Simulation summary

r2SCAN+rVV10 gives Ca3La2Pb3 in P63/mcm a magnetic moment of 0.00 μB per atom.
r²SCAN predicts that wolframite-type NiMoO4 has a highest magnetic moment on any atom of 1.60 μ_B, a volume magnetization μ_0M of 0.00 T and a FM stabilisation energy against the most favourable competing order of -22 meV per magnetic atom. When NiMoO4 (C2/m) is measured, the ordered moment is 1.45 μB (for Ni, 1.5 K, neutron powder diffraction).
r2SCAN gives GaP:Be ([Be] = 10^17 cm⁻³, growth temperature 900 °C, anion share 0.6) (remark: in holes, at the solubility limit) a log10 of the doping limit in cm⁻³ of 19.92.
r²SCAN predicts that Ga5AlN6 in P3m1 (-3.6% biaxial strain in the (10-10) plane) has a static dielectric constant κ of 9.1.
r²SCAN predicts that Bi2S11 in Pmn21 (no spin) has a calculated direct band gap of 1.60 eV.
DD-r2SCANH gives LiTiO(PO4) in Pnma an energy by which the lowest direct gap exceeds the band gap with the DD-r2SCANH functional of 0.04 eV.
r²SCAN gives the (110) CaSi2 surface in I41/amd an electron work function of 3.60 eV.
r²SCAN predicts that Sc2TaAlC2 in P63/mmc has a calculated density of 6.00 g/cm³, an E_hull (compound itself excluded from the hull) of 23 meV per atom, a cohesion energy of 6.52 eV/atom and a DOS at the Fermi level of 0.35 per eV per atom.
RPBE predicts that Sn2GeSi in P3m1 (under 1.5 GPa pressure) has a minimum optical phonon frequency ω_min at the Γ point (imaginary modes negative) of 39.20 cm⁻¹.
r²SCAN gives SrCuSF in Cmcm an ε_∞ (r2SCAN) of 4.91.
r²SCAN gives YCuSe2 in R3m an atomic volume of 23.9 Å³/atom.
r²SCAN predicts that titanite (CaTiSiO5) in C2/c has an ε_∞ (r2SCAN) of 4.11.
GLLB-SC predicts that CaF2 in Fm-3m has an average electron effective mass of 0.62 m0.
HSE06, with the vacuum from r2SCAN+rVV10 gives the (001) CuAlGeSe4 surface in I-4 (against: TiO2) a surface ionisation energy calculated with HSE06 of 5.50 eV and a surface EA (HSE06) of 4.06 eV.
r²SCAN gives InAu2Sb in P-6m2 a bulk resistivity at room temperature of 16.2 μΩ-cm.
LAK predicts that InGaAlN3 in P3m1 (-0.8% (0001) biaxial strain) has an atomic volume of 12.6 Å³/atom.
MACE-MPA-0 (machine-learned potential) gives Cu3HgC in Pm-3m (+2.4% (001) biaxial strain) (remark: without LO-TO splitting) a highest Γ-point phonon frequency of 487 cm⁻¹.
r²SCAN gives Ca2Cu2In in Immm a formation energy per atom of -0.29 eV/atom.
PBEsol on HSE06 bands + spin-orbit coupling predicts that AlSb in F-43m has an orientation-averaged electron mobility at 300 K of 344.6 cm2/V·s and a μ_h (300 K, directional average) of 463.4 cm2/V·s. As measured, it has an electron mobility of 200 cm²/(V s) (cubic, 300 K) and a hole mobility of 0.04 m²/(V s), or 400 cm²/(V s) (zincblende, 298 K).
HSE predicts that V2O5 in P1 has a calculated direct band gap of 3.03 eV. In the lab, V2O5 (Pmmn) shows a smallest direct gap of 2.3 eV (powder, diffuse reflectance).
r²SCAN gives YPd2Al3 in P6/mmm an ω_max(Γ) without LO-TO splitting of 457 cm⁻¹, a minimum optical vibrational frequency of 130 cm⁻¹ and an Y vibrational wavenumber (in phase with its own images) of 135 cm⁻¹.
GGA-PBEsol gives K2MoO4 in Fd-3m a formation energy per atom of -2.13 eV/atom. In the lab, K2MoO4 (C2/m) shows a formation enthalpy of -1497.9 kJ/mol.
r²SCAN predicts that CuGaSnS4 in Imma has an atomic volume of 19.3 Å³/atom.
HSE06+D3 gives Al3AsSe3 in Cm a magnetic moment of 0.00 μB per atom.
r2SCAN+rVV10 predicts that GaSe in P2/m has an average electron effective mass of 0.36 m0. In the lab, GaSe (hexagonal, P63/mmc) shows an electron mass of 0.5 m_e (in the basal plane).
r²SCAN predicts that CsAlGe3O8 in P-1 has an atomic volume of 13.8 Å³/atom.
GGA-PBEsol predicts that Hf4CN3 in R-3m has a formation energy per atom of -1.69 eV/atom.
HSE gives TlYTe2 in R-3m a calculated direct band gap of 1.92 eV.
GGA-PBEsol predicts that alpha-Ca (remark: doubtful) has a mean coefficient of linear thermal expansion at T = 300 K of 20.01 10⁻⁶/K and a mean Gruneisen parameter ⟨γ⟩ (300 K) of 1.051. Experiment gives it a linear thermal expansion coefficient of 22.5 10⁻⁶/K (298 K) and a Grüneisen parameter of 1.1 (298 K, approximate).
HSE06+D3 gives CuHgTeI in Pmma an atomic volume of 30.1 Å³/atom.
r²SCAN gives RuIrAgCu in P3m1 a directionally averaged resistivity–mean free path product of 7.303 10⁻¹⁶ Ω m², a ρ_0λ within the basal plane of 5.894 10⁻¹⁶ Ω m², a c-axis resistivity scaling figure of merit (ρ_0λ) of 14.00 10⁻¹⁶ Ω m², a Hill-averaged Poisson ratio of 0.323, a longitudinal wave speed c_L in a polycrystal of 4.823 km s⁻¹ and an isotropic aggregate V_S of 2.466 km s⁻¹.
r²SCAN gives PbBiPo in P4/nmm an atomic volume of 35.6 Å³/atom.